DFT results

Compound & Space group & System & lab value & Theory & Remark & Result \\
\hline
Ba2Ru2Ge2N & C2/m & - & - & DFT-r2SCAN & - & formation energy -0.61 eV atom⁻¹ \\
Bi3InMo2O12 & C2/c & at 300 K & - & DFT-r2SCAN & - & κph ∥ a 1.5 W m-1 K-1; lattice contribution to the b-axis thermal conductivity 1.1 W m-1 K-1; κL,c 1.9 W m-1 K-1 \\
BiMo₂F₁₁ & Ibam & - & - & r2SCAN+U & - & closest Mo–F contact distance 1.99 Å; closest Bi–F contact distance 2.34 Å \\
InAlP₂ & Pmm2 & - & In0.5Al0.5P (zincblende random alloy, F-43m): smallest direct gap 2.6 eV (film, low-temperature optical absorption) & DFT-PBEsol & - & computed width of the largest electronic gap close to EF 1.365 eV; computed energy separation between the highest filled and lowest empty states 1.365 eV \\
Sr4Al6MoO16 & I-4m2 & - & - & DFT-r2SCAN & has imaginary modes & high-frequency dielectric constant 2.65; optical refractive index 1.63; double refraction 0.007; below-bandgap Fresnel reflectance 0.057; electronic dipole polarizability 35.9 Å³ per formula unit; highest LO frequency of the IR-active modes 986 cm^-1 \\
CrCo₃ & Pm-3m & - & - & DFT-PBEsol & doubtful & V/N 10.2 A^3/atom \\
TlCu2PdCl8 & P-1 & - & - & r2SCAN+rVV10 shifted to the HSE06 gap & - & refractive index at 589 nm for light polarized at 28° to b 1.90; n(589 nm) at 37° from c 2.54; 589 nm refractive index along an indicatrix axis inclined at 41° to a 2.90 \\
K4GaBr5 & I4 & +2% biaxial strain in the (001) plane & - & DFT-r2SCAN & - & strain component in the direction normal to (001) -0.483 % \\
amorphous Zr52Ti39W9 & - & - & - & DFT-r2SCAN & a learned potential made the glass & mass per unit volume 6.770 g/cc; ⟨CN⟩ 12.27; average nearest-neighbor bond length 3.060 Å; formation energy 0.152 eV atom⁻¹ \\
Ba₂Rh₄Sn₃Sb & P-4m2 & 119Sn Mössbauer spectrum & - & DFT-r2SCAN & - & mean isomer shift δ with respect to CaSnO₃ or SnO₂ 1.84 mm/s \\
Zr₅Ga₂Bi & I4/mcm & - & - & DFT-r2SCAN & - & abs. cross section per particle volume (small sphere in water, 400–700 nm) 15 μm²/μm³; abs. cross section per particle volume (small sphere in water, 700–1350 nm) 7.2 μm²/μm³ \\
K₂MnI₂Cl₂ & C2/m & - & - & r2SCAN+U+rVV10 & - & closest Mn–Cl contact distance 2.38 Å; closest K–Cl contact distance 3.01 Å; closest Mn–I contact distance 3.07 Å \\
C₁₄H₂₀ClIrN₂S & P-1 & 193Ir Mössbauer spectrum & - & r2SCAN+rVV10 & - & Ir isomer shift relative to Ir metal -0.33 mm/s \\
Fm-3m K2Te(110) on F-43m InP(110) & - & - & - & r2SCAN+rVV10 with HSE06 band edges & - & valence-band offset (film minus the substrate) -0.719 eV; conduction-band offset (film minus the substrate) 0.681 eV \\
VCrPt₄ & Pmmm & +3% uniaxial strain along [010], other dimensions held & - & DFT-PBEsol & without LO-TO splitting & maximum zone-center phonon frequency (no LO-TO splitting) 226 cm^-1 \\
K₄Ba₃PaO₈ & C2/m & - & - & DFT-r2SCAN & - & total spin magnetic moment with spin-orbit coupling 0.99 μB per formula unit \\
Nb₂RuAu & P4/mmm & - & - & DFT-r2SCAN & - & abs. cross section per particle volume (small sphere in water, 400–700 nm) 11 μm²/μm³; abs. cross section per particle volume (small sphere in water, 700–1350 nm) 4.0 μm²/μm³ \\
Sn₄BiSb & Pmmm & - & - & r2SCAN+rVV10 & - & reflectance at 450 nm 86 %; reflectance at 550 nm 83 %; reflectance at 633 nm 79 %; reflectance at 650 nm 80 % \\
RuPt₄Pd₃ & I4/mmm & neutral vacancy on the Pd sublattice (next to 8 Pt and 4 Ru), 32-atom cell, from the pure elements & - & PET-MAD-S 1.6 (machine-learned potential) & - & formation energy E_f 0.75 eV \\
Tl₂GeS₃ & P-1 & - & - & r2SCAN+rVV10 & - & B/G 2.51; speed of sound (longitudinal) 2.38 km s⁻¹; speed of sound (transverse waves) 1.21 km s⁻¹; average sound velocity 1.36 km s⁻¹; θD 136 K; glass limit of κ_lat 0.30 W m-1 K-1 \\
K₂Zr₇Cl₁₈ & P-1 & - & - & r2SCAN+rVV10 shifted to the HSE06 gap & - & RI (long-wavelength limit) 2.63; high-frequency dielectric constant 6.91; optical constant n at 589 nm 2.16; zero-frequency electronic birefringence Δn(0) 0.369; optical birefringence at 589 nm 0.169; absorption threshold for vertical transitions at α = 1 μm⁻¹ 1.12 eV \\
glassy Al–Si–O (25 at.% Al, 12.5 at.% Si and 62.5 at.% O) & - & Ag interstitial, mean over sites & - & DFT-HSE06 & this method failed its lab check; a learned potential made the glass; HSE06 spreads holes too much in silica; the carrier often lies away from the defect & double donor level (+2/+1) above Ev 0.20 eV; double donor level (+2/+1) below Ec 5.54 eV \\
Al2CO & I-42d & (110) surface, 6.2 Å film & - & HSEsol & - & surface EA 3.65 eV \\
C₅H₁₀N₁₀O₂ & P-1 & - & volume 10.41 Å³/atom (100 K, diffraction) & r2SCAN+rVV10 & - & V/N 9.9 A^3/atom \\